DFT results

Formula  Space group  System  experiment  Theory  Remark  Result
hexagonal Li8SiO6  P63cm, No. 185  calculated at 300 K  -  r²SCAN  -  cutoff frequency for 50% of the phonon heat transport in 100 nm grains 117 cm^-1; cutoff frequency for 90% of the phonon heat transport in 100 nm grains 230 cm^-1
trigonal AgRuTeO6  P-31c, No. 163  -  -  r²SCAN with spin–orbit coupling  -  Ag orbital magnetic moment (spin quantization axis along [120]) 0.009 μ_B; O orbital magnetic moment (spin quantization axis along [120]) 0.001 μ_B
NbCoSn  F-43m  -  -  r²SCAN  -  rms atomic displacement of niobium per Cartesian direction at 298 K 0.060 Å; rms atomic displacement of cobalt per Cartesian direction at 298 K 0.062 Å; rms atomic displacement of tin per Cartesian direction at 298 K 0.063 Å
trigonal BAl2P2Sb  P3m1, No. 156  -  -  GGA-PBEsol  -  lowest ω_opt(Γ) (< 0 if imaginary) 78.71 cm^-1; lattice thermal conductivity at 300 K, averaged over x, y and z 53.92 W/m-K; in-plane (⊥ c) lattice thermal conductivity at 300 K 63.90 W/m-K; c-axis lattice thermal conductivity at 300 K 33.97 W/m-K; mean phonon thermal conductivity κ_ph at 300 K, excluding phonon-isotope scattering 55.22 W/m-K
hexagonal ScNi3Ga2  P63/mmc, No. 194  (10-10)-oriented surface, thickness t = 3.5 Å  -  r²SCAN+rVV10  -  DOS within ~0.2 eV of E_F 0.693 states/eV per atom
monoclinic La4Ni2Ag3  P2/m, No. 10  -  -  r²SCAN  -  bulk modulus 55 GPa
Li2GeV2O8  P-4  temperature: 300  -  HSE  -  lattice thermal conductivity along the most conductive direction at 300 K from the Boltzmann transport equation with HSE06 2.25 W/m-K; mean phonon thermal conductivity κ_ph at 300 K for isotopically pure material (Boltzmann transport, HSE06) 2.17 W/m-K; 4ph share of the total scattering rate of heat-carrying phonons at 300 K (HSE06 phonon BTE) 21.5 %; phonon mean free path at 50% cumulative lattice thermal conductivity at 300 K (BTE, HSE06) 9.5 nm; a-axis lattice thermal conductivity at 300 K (BTE, HSE06) 2.25 W/m-K; phononic thermal conductivity κ_ph parallel to the crystallographic b axis at 300 K from the BTE at the HSE06 level 2.25 W/m-K
monoclinic Tl2Cu2USe4  C2/m, No. 12  -  -  r²SCAN+rVV10  -  valence band effective density of states N_v at 300 K 6.4e+19 cm^-3; VB1–VB2 splitting in the spin channel of the VBM 0.36 eV; energy distance to the opposite-spin VBM 0.43 eV
antiperovskite Ni3ZnN  -  (111)-oriented surface, NSP calculation  -  r²SCAN  -  surface energy 1.85 J m-2
cubic Ti3PS3  I4132, No. 214  -  -  r²SCAN  -  imaginary part of the interband dielectric function at 3 eV 6.7; imaginary part of the interband dielectric function at 5 eV 9.0
Ca3GeCl8  R-3m  -  -  r²SCAN+rVV10  -  m_e* 1.10 mₑ
tetragonal Sr2Pd4PtSb3  P-4m2, No. 115  -  -  r²SCAN  -  shortest Pd–Sb bond length 2.59 Å; shortest Pd–Pt bond length 2.69 Å; shortest Sr–Pd bond length 3.39 Å
monoclinic Cs3Np2OCl10  C2/m, No. 12  -  -  r²SCAN+U  -  cell volume per atom 34.8 Å³/atom
CsGeS3  P-1  on the lattice of CsSnS3  -  HSE  -  calculated E_g (direct) 2.547 eV
rhombohedral CaTlTeI  R3m, No. 160  2D slab, 3L  -  r²SCAN+rVV10  -  cleavage energy E_cl 0.58 J m-2
CaMgZnAl  F-43m  at 1.5 GPa  -  WC  without LO-TO splitting  highest phonon wavenumber at q = 0 (without LO–TO splitting) 276 cm^-1
monoclinic BaVO(H2PO4)(PO4)·H2O  P21/c, No. 14  -  -  HSE  -  max. abs. magnetic moment per V atom (within atomic spheres) 0.72 μ_B; max. abs. magnetic moment per O atom (within atomic spheres) 0.10 μ_B
Hf4Ni3P8  P-4m2  -  -  r²SCAN  -  ρλ product along the least favorable axis 80.4 ×10⁻¹⁶ Ω m²
orthorhombic AgCrSnS4  Imma, No. 74  -  -  r²SCAN  -  ⟨q_Bader⟩(Ag) 0.46 e; ⟨q_Bader⟩(Cr) 1.43 e; ⟨q_Bader⟩(Sn) 1.68 e; ⟨q_Bader⟩(S) -0.89 e
amorphous Ge0.07Se0.68S0.25  -  -  -  r²SCAN with HSE06's shift  a learned potential made the glass; this method failed a lab check: Tauc gap, between like materials  calculated optical band gap E_g from the Tauc plot 1.678 eV
Cu2ZnSnSe4  I-42m  -  volume = 22.93 Å³/atom (diffraction)  SG4  -  cell volume per atom 22.6 Å³/atom
trigonal Ca2MgIn6  P-3m1, No. 164  -  -  r²SCAN  -  L* (CIELAB colour) 87; CIELAB red-green coordinate a* 2; b* 0.00; C* (CIELAB color) 2
hexagonal TaRuBe  P-62m, No. 189  -  -  r²SCAN  -  unscreened plasma frequency 2.58 eV; rms Fermi velocity ⟨v_F²⟩^(1/2) 4.13 ×10⁵ m/s; interconnect figure of merit ρλ 31.5 ×10⁻¹⁶ Ω m²; smallest intraband plasma frequency 2.19 eV; ω_p,max 3.23 eV; product of bulk resistivity and mean free path (ρ_0λ) along the optimal axis 21.2 ×10⁻¹⁶ Ω m²
KTa0.5Sb0.5O3/PbTiO3 heterojunction on a (001) KTa0.5Sb0.5O3 substrate  -  -  -  a dielectric-dependent hybrid with spin–orbit coupling  -  valence band offset of the first layer with respect to the second layer -1.584 eV; calculated band gap of the first layer 5.050 eV; calculated band gap of the second layer 2.387 eV
a-La0.9Ti0.1O1.55/single-layer WSe2 stack  -  -  -  r²SCAN with hybrid band edges  a learned potential made the glass; this method failed its lab check  CBO (insulator minus the semiconductor) 3.051 eV; VBO (barrier for holes from the semiconductor into the insulator) 0.302 eV
β-Al0.25Ga1.75O3/β-Al1.5Ga0.5O3 heterojunction on a (010) β-Al1.5Ga0.5O3 substrate  -  -  -  a dielectric-dependent hybrid with spin–orbit coupling  -  conduction band offset of the second layer with respect to the first layer 1.337 eV; calculated band gap of the first layer 5.528 eV; calculated band gap of the second layer 7.064 eV
monoclinic MnV4O12  C2, No. 5  -  -  r²SCAN+U  -  bulk modulus 57 GPa
monoclinic TlCoGaF6  C2, No. 5  -  -  r²SCAN+U  -  energy above hull (E_hull) 27 meV/atom; density 5.08 g cm⁻³; spin-orbit-corrected formation energy per atom -2.504 eV per atom
orthorhombic Sc6Co2Ni  Immm, No. 71  -  -  r²SCAN  -  magnetic moment 0.00 Bohr magnetons per atom
tetragonal perovskite KNbO3  -  -  -  PET-MAD-S 1.6 (machine-learned potential)  -  lowest ω_opt(Γ) (< 0 if imaginary) -115.7 cm^-1
monoclinic Ba6Au3Bi  P21/m, No. 11  -  -  r²SCAN  -  Ba 5d projected DOS at the Fermi level (states/eV per Ba atom) 0.63; Au 5d projected DOS at the Fermi level (states/eV per Au atom) 0.020; Bi 6s projected DOS at the Fermi level (states/eV per Bi atom) 0.019; Bi 6p projected DOS at the Fermi level (states/eV per Bi atom) 0.24
hexagonal Ba3Fe2TeO9  P63mc, No. 186  -  -  r²SCAN+U  -  square root of the c-axis mean-square displacement (MSD) of O at 298 K 0.092 Å; u_rms of O perpendicular to c at 298 K 0.090 Å